First-principles data

Formula, Symmetry, System, experiment, Theory, Calculated E_gap [eV]
KAuF6, R-3m, -, -, GW (G₀W₀@r²SCAN), 6.5
HfZrPt2, Amm2, -, -, DFT (r2SCAN), 0.0
PbMnIn₄S₈, R3m, -, -, DFT (r2SCAN), 0.0
barium cerium oxide (BaCeO₃), Pm3̄m, -, BaCeO3 (Pnma): band gap = 4.1 eV (optical absorption), hybrid DFT (HSE06), 4.3
TiMo₃, Cmmm, "(0 1 0) slab, film thickness 9.0 Å", -, HSEsol, 0.0
YHI₂, P6₃/mmc, -, -, HSE12s, 3.6
Hf₄TiN₄, I4/m, -, -, PBEsol+SOC, 0.0
molybdenum mononitride (MoN), Pnma, -, "MoN (hexagonal, ordered, P63mc): band gap = 0 eV (a metal, no gap)", hybrid DFT (HSE06), 0.0
sodium lutetium sulfide (NaLuS₂), R3̄m, -, -, hybrid DFT (HSE06), 3.3
SrCdO2, R-3m, -, -, an optimally tuned hybrid with spin-orbit coupling, 3.6
SnPbGe₃Si₃, Pm, -, -, OFR2, 0.0
Co₂Ni₄Ga₂C, P4/mmm, -, -, hybrid DFT (HSE06), 0.0
BaCdO₂, Pnma, -, -, hybrid DFT (HSE06), 2.2
D019 WIr₃, -, "(101̄1) slab, film thickness 9.7 Å", -, DFT (r2SCAN), 0.0
Nb₅Ni, Cmmm, -, -, DFT (PBEsol), 0.0
K₃AgNp₂S₆, C2/m, -, -, hybrid DFT (HSE06), 2.1